CHf<sub>3</sub>Si (space group Pm-3m, no. 221) was studied in AM05, where its average volume per atom equals 17 Å³ per atom. Within r2SCAN+rVV10, BiEuFr (space group P4/nmm, no. 129) is found to have an average electron effective mass of 0.29 m₀. Within r2SCAN, D019 InNi<sub>3</sub> is found to have an E<sub>form</sub> of -0.1 eV/atom. When it is measured, the formation enthalpy is -47.1 kJ/mol (at 298 K). Within r2SCAN, α-zirconium oxide phosphate (evaluated at temperature T = 600 K) is found to have an ω at 50% κ<sub>ph</sub> accumulation (100 nm grains) of 77 1/cm and an ω at 90% κ<sub>ph</sub> accumulation (100 nm grains) of 293 1/cm. Within r2SCAN, F<sub>6</sub>InLiRb<sub>2</sub> (space group Fm-3m, no. 225) is found to have an average electron effective mass of 0.70 m₀. Pbam PbZrO3(001) on I41/a BaWO4(001) was studied in r2SCAN+rVV10 with HSE06 band edges, where its valence band step from the substrate to the film equals 2.28 eV and its conduction band step from the substrate to the film equals -0.40 eV. Within r2SCAN+rVV10, Bi<sub>2</sub>InTe<sub>3</sub> (space group P-3m1, no. 164) is found to have an E<sub>form</sub> of -0.3 eV/atom. Cd<sub>4</sub>Mg<sub>2</sub>S<sub>7</sub>Zn (space group R3m, no. 160) was studied in PET-MAD-S 1.6+D3(BJ) (machine-learned potential), where its lowest zone-center optical phonon frequency (negative if imaginary) equals 24.28 1/cm, its average κ<sub>L</sub> at room temperature equals 7.449 W/m·K, its phonon thermal conductivity κ<sub>ph</sub> in the plane normal to c at room temperature equals 8.411 W/m·K, its c-axis lattice thermal conductivity at room temperature equals 5.524 W/m·K and its mean κ<sub>lat</sub> of the monoisotopic crystal at room temperature equals 7.707 W/m·K. Bi2CmO4Br (space group P4/mmm) was studied in r2SCAN, where its absolute local spin moment on curium including SOC equals 6.31 μ_B. Within HSE06, ferric molybdate (space group P-1, no. 2) is found to have a largest sphere-integrated Fe moment magnitude of 4.02 μ_B and a largest sphere-integrated O moment magnitude of 0.12 μ_B. In experiments on Fe2Mo3O12 (monoclinic, P21/c), the ordered moment is 4.34 μB (for Fe, 2 K, average over the Fe sites, powder neutron diffraction). Within r2SCAN+rVV10 and r2SCAN, AuBrF<sub>6</sub> (space group P2<sub>1</sub>, no. 4) is found to have a band center of the strongest IR absorption of 485 1/cm, a maximum IR mode intensity of 345 km/mol, an infrared intensity sum of 1720 km/mol and a highest LO frequency of the IR-active modes of 659 1/cm. Within Boltzmann transport at a constant relaxation time (r2SCAN's bands fitted to HSE06's, with spin-orbit coupling), In<sub>4</sub>S<sub>9</sub>Sb<sub>2</sub> (space group P-3c1, no. 165) (temperature: 300, bands: hse06, doping: 19) is found to have a S (p = 10¹⁹ cm⁻³, T = 300 K, constant τ) of 463 μV/K, a transport effective mass at a hole density of 10¹⁹ cm⁻³ and 300 K of 1.11 m₀, a Fermi surface complexity factor at a hole concentration of 10¹⁹ cm⁻³ and 300 K of 6.0, a peak thermoelectric power factor (PF) for holes at room temperature with a constant relaxation time of 10 fs of 21.8 μW/(cm K²), a peak thermoelectric power factor (PF) for holes along the most favourable axis at room temperature with a constant relaxation time of 10 fs of 43.3 μW/(cm K²) and a ratio of the maximum p-type power factor along the best axis to the worst-axis power factor at the same carrier concentration and 300 K of 3.9.